Calculations on Cm(BF4)3 (P63/m, #176) with DFT (r2SCAN) yield an energy offset ΔE to the next same-spin valence band of 0.00 eV and an energy distance to the opposite-spin VBM of 0.96 eV.
Calculations on Pd4Pt4Al (I4/mmm, #139) with DFT (r2SCAN) yield a stiffness coefficient c11 of 316 GPa, a stiffness coefficient c12 of 147 GPa, a stiffness coefficient c13 of 204 GPa, a stiffness coefficient c33 of 278 GPa, a stiffness coefficient c44 of 95.4 GPa and a stiffness coefficient c66 of 44.6 GPa.
Calculations on Ti9In2Ga (P4/mmm, #123) with DFT (r2SCAN) yield an interband ε2 at 0.5 eV of 20, an interband ε2 at 0.75 eV of 27, an interband ε2 at 1 eV of 31, an interband ε2 at 1.25 eV of 30, an interband ε2 at 1.5 eV of 31 and an interband ε2 at 2 eV of 24.
With r2SCAN with HSE06 band edges, we obtain for Al on Zn's site in Cu6Zn3As4S12 (R3) (in the growth that favours it most) (remark: further charges may be stable) a defect formation energy with EF halfway between the VBM and CBM of 0.99 eV.
Calculations on CaScO(BO3) (Pnma, #62) (temp. 300 K) with DFT (r2SCAN) yield a lattice thermal conductivity (kL) of 3.2 W/mK, a monoisotopic lattice thermal conductivity of 3.3 W/mK, a κ_lat (grain size 100 nm) of 2.6 W/mK, a lattice thermal diffusivity of 1.3 mm²/s, a heat capacity at constant volume (Cv) of 2.45 MJ/(m³ K) and a heat-capacity-weighted phonon–phonon linewidth in per cent of frequency of 4.8.
With DD-RSH-CAM+SOC, we obtain for Mg2LaTaO6 (R-3) a calculated minimum direct band gap of 7.373 eV.
With DFT (r2SCAN), we obtain for Ta3CrC4 (R-3m, #166) a volumetric mass density of 12.53 g/cc, an energy relative to the most stable decomposition products of 19 meV atom⁻¹, an energy of cohesion of 7.69 eV/atom and a D(EF) of 0.31 per eV per atom.
Calculations on the point defect Cd(Mg) in Mg2Rh5ZnB2 (P4/mbm, #127) (1-in-8 replacement) with hybrid DFT (HSE06) yield a substitution energy E_sub of 1.15 eV.
Calculations on CuAuZn4 (C2/m) with DFT (r2SCAN) yield a bare Drude plasma energy of 8.30 eV, a lowest principal unscreened plasma frequency of 7.82 eV, a lowest plasmon energy of 11.62 eV, a plasmonic FOM (−Re ε/Im ε) at 633 nm of 2.0, a percentage of solar radiation absorbed by an opaque slab of 18 % and a luminous transmittance T_lum for a 10 nm thin film of 30 %.
Calculations on Ba4Mg3Au (P4/mmm, #123) with DFT (r2SCAN) (remark: metallic, and in good metals electrons carry most of the heat) yield a K/μ of 1.84, a longitudinal wave velocity of 2.81 km s⁻¹, a shear sound velocity of 1.58 km s⁻¹, a mean sound velocity vm of 1.76 km s⁻¹, a Debye temperature of 154 K and a minimal lattice thermal conductivity (k_min) of 0.29 W/mK.
With DFT (r2SCAN), we obtain for HfTa2N (P4/nmm, #129) a ratio of the two largest principal plasma energies (smaller/larger) of 1, a solar absorption efficiency of a flat surface of 37 %, a luminous transmittance in daylight (10 nm film) of 32 %, a plasmonic FOM (−Re ε/Im ε) at 633 nm of 0.58, a reflectivity at 633 nm of 62 % and an absolute reflectance anisotropy between polarizations at 633 nm of 10 points.
Calculations on Y2AuZn (Pm, #6) with MACE-MPA-0 (machine-learned potential) (remark: doubtful) yield a lowest Γ-point phonon frequency excluding acoustic modes (imaginary reported as negative) of 77.09 cm-1.
Calculations on CeCuGe (P63/mmc) with AM05 yield a net magnetization of 0.30 μB/atom. Measurements on it find a saturation moment per atom of 0.4 μB (powder, 4.2 K, magnetization to 35 T extrapolated to zero field).
Calculations on K3LiAs2O7 (C2221, #20) with DFT (r2SCAN) yield a calculated Eg of 4.59 eV.
Calculations on the Pt(Si)–Te(Si) complex in elemental silicon with hybrid DFT (HSE06) yield a binding energy (p-type limit, EF = Ev, energy cost of separating the pair) of 0.39 eV, a binding energy (EF = Ev + Eg/2, energy cost of separating the pair) of 1.14 eV, a binding energy (n-type limit, EF = Ec, energy cost of separating the pair) of 1.37 eV and a binding energy (neutral defects, energy cost of separating the pair) of 1.67 eV.
With DFT (r2SCAN), we obtain for BaMgZn (C2/m, #12) a barium 5d density of states at the Fermi energy per eV per barium atom of 1.35 and a zinc 3d density of states at the Fermi energy per eV per zinc atom of 0.007.
Calculations on copper sulphate (Pban, #50) with r2SCAN+rVV10 yield a calculated direct gap Eg^dir of 1.23 eV.
Calculations on non-crystalline 32.5La2O3–30.1Nb2O5–37.4BaO (mol%) with DFT (r2SCAN) (remark: a learned potential made the glass) yield a static relative permittivity of 18.362.
With DFT (r2SCAN), we obtain for Ta2NbO6 (P42/mnm) a modulus of elasticity in shear of 112 GPa, a Young's modulus (Y) of 292 GPa, a Poisson's coefficient ν of 0.30, a volumetric mass density of 8.58 g/cc, a bulk modulus (K) of 247 GPa and an A^U of 1.9.
Calculations on a-Ni60Nb31Mo9 with DFT (r2SCAN) (remark: a learned potential made the glass) yield a 300 K resistivity by the Kubo-Greenwood (KG) method of 145 uOhm cm.
Calculations on Cu3Zn4Al (C2/m) with DFT (r2SCAN) yield a bulk resistivity times mean free path along the axis where the product is largest of 11.0 ×10⁻¹⁶ Ω m².
Calculations on SnZn4SSe4 (R3m, #160) with MACE-MPA-0 (machine-learned potential) yield an average volume per atom of 25.1 Å^3/atom.
Calculations on MgPd6Sb2 (P-62m, #189) with DFT (r2SCAN) yield an electric field gradient Vzz at Mg of 0.57 ×10²¹ V/m², a Mg quadrupolar asymmetry parameter ηQ of 0.00, a Mg NQCC (absolute value) of 2.74 MHz, a highest NQR transition frequency for Mg of 0.823 MHz, an electric field gradient Vzz at Sb of 17.7 ×10²¹ V/m² and a Sb quadrupolar asymmetry parameter ηQ of 0.00.
Calculations on LuTaS4 (P2/c, #13) with MACE-MPA-0 (machine-learned potential) yield a heat of formation of -1.28 eV/atom.
Calculations on I4/mmm Sr4P2O(001) on P21/m HfSe3(001) with r2SCAN+rVV10 with HSE06 band edges yield a valence band offset Ev(Sr4P2O) − Ev(HfSe3) of 0.17 eV and a conduction band offset Ec(Sr4P2O) − Ec(HfSe3) of 1.24 eV.
Calculations on Ta2AlC (R-3m, #166) with hybrid DFT (HSE06) yield a calculated Eg of 0.00 eV. In experiments on Ta2AlC (211 MAX phase, P63/mmc), the band gap is 0 eV (a metal, no gap).
Calculations on KTlIn2Te4 (I422, #97) with r2SCAN+rVV10 shifted to the HSE06 gap yield a static refractive index n(0) of 3.00, an ε∞ of 8.98, a n(589 nm) of 3.65, a double refraction at long wavelengths of 0.217, a Δn at 589 nm of 0.166 and a direct absorption edge (α = 1 μm⁻¹) of 2.05 eV.
Calculations on TiCu deposited on GaN(0001) with DFT (r2SCAN) yield an interfacial energy of 0.44 J m⁻².
Calculations on BaCa3Pt (Pm-3m, #221) with DFT (r2SCAN) yield a number of electrons in occupied 5p states per Ba atom of 6.0, a centre of gravity of the occupied Ba 5p states with respect to the Fermi energy of -14.80 eV, a number of electrons in occupied 5d states per Pt atom of 9.6 and a centre of gravity of the occupied Pt 5d states with respect to the Fermi energy of -3.02 eV.
Calculations on SrAg2GeS2Se2 (P1, #1) ((010) biaxial strain, ε = -1%) with MACE-MPA-0 (machine-learned potential) yield a ΔE vs. the undeformed cell of 0.824 meV atom⁻¹ and a ⟨σ∥⟩ (tension positive) of -0.535 GPa.
Calculations on the Ca(Al)–Ti(Al) complex in α-aluminium oxide (R-3c, #167) with hybrid DFT (HSE06) yield a (2-/-) level relative to the valence band maximum of 6.73 eV and a (2-/-) level's depth below the conduction band minimum of 1.38 eV.
Calculations on the point defect P(Se) in RbFeSe2 (C2/c, #15) (1-in-16 replacement) with DFT (PBEsol) yield a substitution energy E_sub of 1.27 eV.